According to r2SCAN meta-GGA, AuCu4Ti (No. 216) (remark: metallic, and in good metals electrons carry most of the heat) has a bulk over shear modulus of 2.27, a longitudinal sound speed of 5.03 km/s, a transverse sound speed of 2.65 km/s, a mean sound speed of 2.96 km/s, a Debye temperature of 375 K and a minimum lattice thermal conductivity of 1.0 W/(m K).
In experiments on DyVO4 (I41/amd), the band gap is 3.65 eV (powder, diffuse reflectance). At the r2SCAN meta-GGA level, DyVO4 (I41/amd) (remark: 4f levels left out) shows a calculated band gap of 3.3 eV.
At the PBEsol+D3(BJ) level, LaFI2 (No. 194) shows a mean electron mass of 1.61 m_e.
At the r2SCAN+U level, MnGe2O6 (P42/mnm) shows a mean Bader charge (Mn) of 2.08 e, a mean Bader charge (Ge) of 2.59 e and a mean Bader charge (O) of -1.21 e.